{"compound": "Cd2HgS3", "space_group": "Imm2, No. 44", "method": "GLLB-SC", "computed Eg [eV]": 1.50}
{"compound": "OsPa4Te3", "space_group": "Im-3m, No. 229", "method": "DFT (r2SCAN)", "formation energy [eV per atom]": -0.35}
{"compound": "BiSeI", "space_group": "P3m1", "method": "HSE06+D3", "formation energy [eV per atom]": -0.45, "measured": "BiSeI (Pnma): formation enthalpy = -102.4 kJ/mol (powder, 298 K, EMF with an ionic-liquid electrolyte)"}
{"compound": "Se9Zn", "space_group": "C2, No. 5", "method": "hybrid DFT (HSE06)", "computed minimum direct band gap [eV]": 1.90}